Computed values

* hexagonal Ba$_2$Pd$_2$SbAs (P-6m2): r2SCAN+rVV10 (remark: metallic, and in good metals electrons carry most of the heat) ratio of bulk to shear moduli (K/G) 2.52, speed of longitudinal sound waves 3.73 km s⁻¹, shear-wave speed c$_s$ 1.90 km s⁻¹, average speed of sound 2.13 km s⁻¹, T$_D$ 209 K, κ$_L$,min 0.46 W/m-K
* B2 PdCu (Pm-3m): r2SCAN cell volume per atom 13 Å3/atom [measured: volume 13.34 Å³/atom (diffraction)]
* hexagonal CaMoN$_2$ (P6$_3$/mmc): PBEsol cell volume per atom 11 Å3/atom
* Ia-3 Lu2O3(100) on Fm-3m TbN(100): r2SCAN+rVV10 work per unit area to separate the interface into two free surfaces 1.34 J/m^2, shortest nearest-neighbor distance across the interface 2.12 angstrom, interface dipole potential step ΔV -0.61 eV
* tetragonal Zn$_3$BeS$_4$ (I-42m): r2SCAN average on-site force constant of Zn 117 N/m, average on-site force constant of Be 125 N/m, average on-site force constant of S 167 N/m
* tetragonal germanium dioxide (100) grown on orthorhombic As$_2$SO$_6$(001): r2SCAN+rVV10 with HSE06 band edges VBM of GeO$_2$ relative to As$_2$SO$_6$ -1.43 eV, CBM of GeO$_2$ relative to As$_2$SO$_6$ -3.40 eV
* monoclinic germanium oxide (Cc): r2SCAN average partial charge on germanium by Bader partitioning 2.56 e, average partial charge on oxygen by Bader partitioning -1.28 e
* tetragonal NaAlSiS$_4$ (I-4), in the unit cell of AgAlSiS$_4$: MS0 (remark: doubtful) hole effective mass (harmonic mean over directions) 2.314 m0